According to DFT-r2SCAN, pseudocubic CdIn<sub>2</sub>Se<sub>4</sub> has an atomic volume of 29.2 Å3/atom.
According to DFT-r2SCAN, InMg<sub>2</sub>Y<sub>3</sub> [No. 123] has a ΔE<sub>f</sub> of -0.32 eV/atom.
According to DFT-r2SCAN, Cu<sub>2</sub>O<sub>2</sub>Sr [No. 141] (-1% [001] uniaxial strain) has a mean transverse normal strain of 0.512 %.
According to Eliashberg theory (on r2SCAN's linear response, with PBEsol's spin-orbit correction), AlB2-type B<sub>2</sub>Ta [No. 191] (spin-orbit: if heavy) has an isotropic Eliashberg T<sub>c</sub> (r2SCAN, SOC-corrected where applicable) of 15.0 K, an anisotropic Migdal–Eliashberg critical temperature T<sub>c</sub> (r²SCAN, SOC-corrected where applicable) of 15.6 K, an electron-phonon coupling constant of 1.14, an ω<sub>log</sub> of 19.0 meV, a linear specific heat coefficient γ<sub>el</sub> (r2SCAN, incl. any SOC correction) of 4.65 mJ/(mol K²) and a r2SCAN London penetration depth λ<sub>L</sub> in the clean limit, including any SOC correction of 32 nm.
According to HSE06 with spin–orbit coupling, holes in Li3NbO4 [P2/c] has a thermopower at 900 K for a doping level of 1e+18 cm⁻³ of 861 uV/K, a thermopower at 900 K for a doping level of 1e+19 cm⁻³ of 663 uV/K, a thermopower at 900 K for a doping level of 1e+20 cm⁻³ of 465 uV/K and a thermopower at 900 K for a doping level of 1e+21 cm⁻³ of 271 uV/K.
According to DFT-r2SCAN, the (110) face of CuPt<sub>2</sub>Ti [No. 139] has a specific surface energy of 2.40 J m⁻².
At the r2SCAN+rVV10 with HSE06 band edges level, Zn on As's site in K4ZnAs2 [R-3m] (in the growth that favours it most) shows an energy of formation for net charge +2 with the electron chemical potential at the VBM of 0.97 eV, an energy of formation for net charge +1 with the electron chemical potential at the VBM of 0.77 eV, an energy of formation for net charge 0 with the electron chemical potential at the VBM of 1.46 eV and an energy of formation for net charge -1 with the electron chemical potential at the VBM of 3.06 eV.
According to DFT (LDA), ordered Ta<sub>1.5</sub>Nb<sub>0.5</sub>O<sub>5</sub> [No. 8] has a calculated energy gap of 1.88 eV.
At the DFT-r2SCAN level, NbRh<sub>5</sub>Sc<sub>2</sub> [No. 55] shows a wavelength of the dip in R(λ) of 390 nm and a dip reflectance of 48 %.
At the HSE12s level, a slab cut parallel to the (001) plane of CeClTe (t ≈ 8 Å, outermost Te atoms replaced with O) shows a net magnetization of 0.33 Bohr magnetons per atom.
According to DFT-r2SCAN, Cs<sub>4</sub>H<sub>10</sub>Mg<sub>3</sub> [No. 64] has a distance to the convex hull of 0.0 meV atom⁻¹, a cohesive energy (E<sub>coh</sub>) of 2.18 eV/atom and a mass density of 3.24 g/cc.
At the DFT-r2SCAN level, AuBa<sub>2</sub>Pd<sub>4</sub>Sn<sub>3</sub> [No. 115] shows a calculated energy gap of 0.00 eV.
At the DFT-HSE06 level, Cu<sub>3</sub>PtTa<sub>2</sub> [No. 166] shows a frequency of the lowest Γ-point optical mode (negative values denote imaginary frequencies) of 59.28 cm-1.
According to r2SCAN with spin–orbit coupling, Cu2MgSn3S8 [R-3m] (remark: The undoped crystal's own electrons and holes change the coefficient by 10 μV/K or more up to 10¹⁸ per cm³ at 600 K and up to 10¹⁹ at 900 K, and the second set's often at heavier doping and lower temperature too. Those values, of which some even have their sign reversed, hang on the gap, and on giving electrons and holes the same relaxation time. r2SCAN usually makes a gap too narrow. HSE06 gives these bands a gap of 1.40 eV) has a Seebeck coefficient S<sub>a</sub> of the undoped material at 600 K of -286 uV/K, a Seebeck coefficient S<sub>a</sub> of the undoped material at 900 K of -254 uV/K, an intrinsic Seebeck coefficient along the c axis at 600 K of -422 uV/K and an intrinsic Seebeck coefficient along the c axis at 900 K of -322 uV/K.
At the r2SCAN+rVV10 shifted to the HSE06 gap level, C<sub>16</sub>H<sub>12</sub>CoN<sub>2</sub>O<sub>4</sub> [No. 9] shows a 589 nm refractive index along an indicatrix axis inclined at 11° to a of 1.68, a n (E ∥ b, λ = 589 nm) of 1.82 and an index of refraction at 589 nm for light polarized 28° from the c-axis of 2.05.
At the DFT-r2SCAN level, Ca<sub>2</sub>CuGa [No. 11] shows a main component V<sub>zz</sub> of the EFG tensor at Cu of -4.52 ×10²¹ V/m², an electric field gradient asymmetry η at the copper nucleus of 0.13, a magnitude of the Cu quadrupole coupling constant of 24.0 MHz, a maximum copper nuclear quadrupole resonance (NQR) frequency of 12.1 MHz, a main component V<sub>zz</sub> of the EFG tensor at Ga of 3.15 ×10²¹ V/m² and an electric field gradient asymmetry η at the gallium nucleus of 0.04.
At the r2SCAN+rVV10 level, BrGaHgS [No. 156] shows an electron effective mass m* of 0.24 m_e.
At the an estimate of Ce³⁺'s light (PBEsol ΔSCF and a learned potential's force constants) level, Cs<sub>2</sub>F<sub>2</sub>GdH<sub>4</sub>Na [No. 139] shows an estimated ΔE<sub>Stokes</sub>(Ce³⁺) of 0.27 eV and an estimated spectral width of each of the two luminescence bands of trivalent cerium at 300 K of 304 meV.
According to PET-OMAD-S (machine-learned potential), ordered Rb<sub>0.5</sub>Li<sub>0.5</sub>GaS<sub>2</sub> [No. 82] (+3% (100) biaxial strain, out-of-plane dimension fixed) has a frequency of the lowest Γ-point optical mode (negative values denote imaginary frequencies) of -44.74 cm-1.
According to DFT-HSE06, the (F<sub>O</sub>–Hf<sub>Ge</sub>) defect complex in alpha-quartz GeO<sub>2</sub> has a total magnetisation (charge state +1) of 0 μ_B.
At the r2SCAN+rVV10 and r2SCAN level, AsSe<sub>2</sub> [No. 5] shows a hole–LO-phonon Fröhlich coupling α<sub>h</sub> of 0.488, a polaron binding energy E<sub>p</sub> (holes) of 9.5 meV, a polaron-renormalized hole effective mass of 0.52 m_e and a mean polar LO phonon energy of 20 meV.
At the r2SCAN+rVV10 with HSE06 band edges level, H vacancy in PrErH2Cl4 [P-6m2] (site 1f at 2/3 1/3 0.5, in equilibrium with the phases into which the crystal would decompose) (remark: further charges may be stable) shows a formation energy (E<sub>F</sub> = E<sub>g</sub>/2) of -0.29 eV.
At the DFT-r2SCAN level, GaHo<sub>3</sub>S<sub>6</sub> [No. 36] (temp. 600 K) shows a 50% thermal conductivity accumulation frequency of 38 cm-1 and a 90% thermal conductivity accumulation frequency of 87 cm-1.
According to r2SCAN+U, MnTiGeO5 [P-1] has a lowest zone-center optical phonon frequency of 85 cm-1.
According to DFT-r2SCAN, B<sub>2</sub>Fe<sub>6</sub>P [No. 71] has an atomic volume of 9.9 Å3/atom.
According to DFT-r2SCAN, V<sub>2</sub>GaC [#194] has a main component V<sub>zz</sub> of the EFG tensor at V of 1.21 ×10²¹ V/m², an electric field gradient asymmetry η at the vanadium nucleus of 0.00, a magnitude of the V quadrupole coupling constant of 1.52 MHz, a maximum vanadium nuclear quadrupole resonance (NQR) frequency of 0.325 MHz, a main component V<sub>zz</sub> of the EFG tensor at Ga of -12.8 ×10²¹ V/m² and an electric field gradient asymmetry η at the gallium nucleus of 0.00.
According to DFT-r2SCAN, the neutral Cu<sub>U</sub> defect in CsCuSe<sub>3</sub>U [No. 63] (36-site supercell) has a density of electronic states g(E) within roughly 0.4 eV on either side of the Fermi level of 0.286 states/eV per atom, a spin polarization near the Fermi level of 91.90 %, a net magnetic moment of the simulation cell (spin only) of 7 μ_B and a max. atomic spin moment m<sub>s</sub> of 1.927 μ_B.
At the DFT-r2SCAN level, B<sub>2</sub>GeRu<sub>5</sub>Y<sub>2</sub> [No. 127] shows an ε<sub>1</sub> at 633 nm of 3.3 and an optical dielectric constant (imaginary part, 633 nm) of 14.
At the r2SCAN with spin–orbit coupling level, hole transport in AlCsH<sub>8</sub>N<sub>4</sub> [No. 85] (remark: The holes are so heavy that they may hop rather than move in bands, which the calculation assumes) shows a maximum PF/τ at 300 K of 13 ×10¹⁰ W/(m K² s), a maximum PF/τ at 600 K of 15 ×10¹⁰ W/(m K² s) and a maximum PF/τ at 900 K of 13 ×10¹⁰ W/(m K² s).
According to DFT-r2SCAN, MoNiPt [Pmmn] (remark: with spin-orbit coupling) has an energy above the convex hull of competing phases of 54 meV atom⁻¹.
According to DFT-r2SCAN, GaMn<sub>2</sub>S<sub>4</sub> [No. 227] has a 3d-projected electron count per Mn site in the occupied bands of 5.2, a barycentre of the filled part of the Mn 3d band referenced to the Fermi energy of -3.38 eV, a 4s-projected electron count per Ga site in the occupied bands of 1.0, a barycentre of the filled part of the Ga 4s band referenced to the Fermi energy of -8.76 eV, a 4p-projected electron count per Ga site in the occupied bands of 1.6 and a 3p-projected electron count per S site in the occupied bands of 4.8.
At the DFT-r2SCAN level, YCrS3 [Pnma] shows an atomic volume of 19.1 Å3/atom.